| crystal | symmetry | case | method | volume [Å^3/atom] | experiment |
|---|---|---|---|---|---|
| triclinic C13H16O2 | P-1 | - | r²SCAN+rVV10 | 7.9 | - |
| tetragonal Nb4Co3Ir | I4/mmm | -1.5% [110] uniaxial strain | DFT-PBEsol | 14.2 | - |
| Mg6Ga2N | Fm-3m | - | DFT-PBEsol | 17.5 | - |
| orthorhombic LaCu2AsP | Cmmm | - | DFT-r2SCAN | 17.9 | - |
| Ca4(CN2)N2 | Pnma | - | DFT-HSE06 | 15.6 | - |
| tetragonal Pt5CuP | P4/mmm | +0.75% (001) biaxial strain | vdW-DF-C09 | 14.9 | - |
| triclinic NiBBi | P-1 | - | r²SCAN+rVV10 | 16.4 | - |
| SrPb2Bi | P4/mmm | -0.8% biaxial strain in the (110) plane | DFT-HSE06 | 31.5 | - |
| orthorhombic AgN3O4 | Pbca | - | DFT-r2SCAN | 12.3 | volume = 12.30 Å³/atom (200 K, diffraction) |
| hexagonal DyPdSb | P6_3mc | - | DFT-r2SCAN | 22.4 | - |
| orthorhombic La6Au5Zn | Immm | - | DFT-r2SCAN | 26.8 | - |
| stannite Cu2ZnSnS4 | - | +0.75% [100] uniaxial strain | N12 | 19.5 | unstrained Cu2ZnSnS4 (I-4): volume = 20.02 Å³/atom (293 K, diffraction) |
| hexagonal KO | P6_3/mmc | - | DFT-PBEsol | 17.6 | KO (Cmce): volume = 19.10 Å³/atom (diffraction) |
| rhombohedral ordered In0.25Al0.75As0.25Sb0.75 | R3m | - | DFT (LDA) | 28.0 | - |
| trigonal ordered PtSe1.5Te0.5 | P3m1 | - | HSE06+D3(BJ) | 19.9 | - |
| monoclinic GdFeNi2 | Cm | - | DFT-r2SCAN | 14.9 | - |
| cubic K3TeO4F | P-43m | - | DFT-r2SCAN | 20.2 | - |
| orthorhombic GdThTe4 | Imm2 | - | r²SCAN+rVV10 | 31.6 | - |
| cubic V6GaSb | Pm-3 | - | DFT-HSE06 | 14.0 | - |
| cubic Y2AuMg | Fm-3m | - | DFT-PBEsol | 23.8 | - |
| C4H14N12O2 | P21/c | - | r²SCAN+rVV10 | 7.9 | volume = 8.35 Å³/atom (173 K, diffraction) |
| rhombohedral ordered Cd0.6Zn0.4S0.8Se0.2 | R3m | -1.5% [11-20] uniaxial strain | DFT-r2SCAN | 23.5 | - |
| tetragonal Rb4CuZn3F12 | I4/mmm | - | r²SCAN+U | 13.9 | - |
| cubic Cr3TiN4 | Pm-3m | - | DFT-r2SCAN | 9.1 | - |